Simulation summary

Co8O9 [P-31m] by r2SCAN+U -> density 6.07 g/cm³
LaBiOTe2 [R-3m] by HSE06 -> calculated least direct gap 1.76 eV
WTa2 [P-3m1] by r2SCAN -> phonon-limited resistivity at 300 K 14 μΩ cm
CdPbSeTe [Pmm2], with the lattice vectors of CdHgSeTe by PBE -> mean distance to the nearest neighbour 2.695 Å, mean distance from the Pb site to its 4 nearest neighbours 2.923 Å
WMoTe4 [Pmn21], two-dimensional structure, 2 layers thick by LDA (remark: doubtful: it includes the strain energy of another functional's geometry) -> cleavage energy 0.2 J/m2
UMnSbN [P4/nmm], compare: mixture by LDA against the same mixture -> energy in LDA above the mixture of its competing phases 81 meV per atom
scheelite-type CaMoO4 by PBEsol -> calculated band gap 3.4 eV; vs measured: band gap = 3.79 eV (tetragonal scheelite, powder, UV-vis diffuse reflectance)
AlSb, doped with 10^18.5 cm⁻³ Si, grown at 525 °C with anion share 0.2 by VASP (PBEsol) -> log10 of the holes per cm³ 18.50, log10 of the solubility per cm³ 18.90, supersaturation -0.123 eV
Mn2OIBr [I4mm] by r2SCAN -> energy above competing phases 83 meV/atom
BaTi2Sb2S [P4/mmm] by LDA -> density of states within about 0.2 eV of the Fermi level 1.137 states/eV per atom, largest spin moment on one atom 0.000 μB
Ba2ZrSnO6 [P4/mmm] by PBEsol -> static permittivity 31
YAlSn [Cmcm] by r2SCAN with the coupling to phonons -> Sommerfeld coefficient γ in r2SCAN 3.03 mJ/(mol K²)